DFT results

| crystal | theory | maximum fraction of atoms other than O and H dissolved or released as gas at pH 0 between −0.2 and 0.2 V [%] | PBR based on oxygen-containing solid products at the largest decomposition driving force (pH 0, −0.2 to 0.2 V) | maximum Pourbaix decomposition energy at pH 0 from −0.2 to 0.2 V [eV per atom] |
|---|---|---|---|---|
| fluorite-type CoSi₂ | a Pourbaix diagram (r²SCAN, with tabulated energies of ions and oxides) | 100 | 0.00 | 3.29 |